Simulation summary

O9P2Sn4 in #14 by r2SCAN meta-GGA → mean longitudinal polar phonon 48 meV
P6/mmm yttrium disilicide (10-10)/Fm-3m strontium oxide (100) junction by r²SCAN+rVV10 → shortest distance across 2.08 Å, interface dipole 2.09 eV
AgInRb in #11 by r2SCAN meta-GGA → formation energy -0.12 eV/atom
C16H12F4N2 in #14 by HSE06 hybrid DFT → calculated least direct gap 4.23 eV, calculated band gap with spin-orbit coupling 4.22 eV
FeHf8Zn2 in #12 by r2SCAN meta-GGA → magnetisation 0.032 T, spin polarisation at Fermi level 17 %
tantalum ditelluride in #205 by optB88-vdW → calculated band gap 0.00 eV; vs experimental value: TaTe2 (C2/m): band gap = 0 eV (metallic, no gap)
K4MgPu3O12 in Im-3m by r2SCAN meta-GGA → electron density of states mass 9.4 m_e, effective density of conduction states at 300 K 7.3e+20 per cm³, distance to the next conduction band of its spin 0.00 eV, distance to the conduction bottom of the other spin 1.06 eV, hole mass 1.3 m_e, hole density of states mass 1.2 m_e
Ir3Ni2Sr in #191 by r2SCAN meta-GGA → nearest neighbours (Ni–Ir) 2.53 Å, nearest neighbours (Sr–Ni) 3.05 Å
AgScTe2 in #186, temperature: 300 by r2SCAN meta-GGA → lattice thermal conductivity along c at 300 K by the Boltzmann equation in r2SCAN 0.92 W/(m K)
CuGa4La2Ni3 in #115 by r2SCAN meta-GGA → volume 17.6 Å³/atom
FNb3O7 in #8 by r2SCAN meta-GGA → elastic constant (C44) 58.7 GPa, elastic constant (C55) 59.0 GPa, elastic constant (C66) 108 GPa, elastic constant (C15) -1.8 GPa, elastic constant (C25) 2.5 GPa, elastic constant (C35) -1.2 GPa
AsBa6Bi3 in #14 by r²SCAN+rVV10 → formation energy -1.16 eV/atom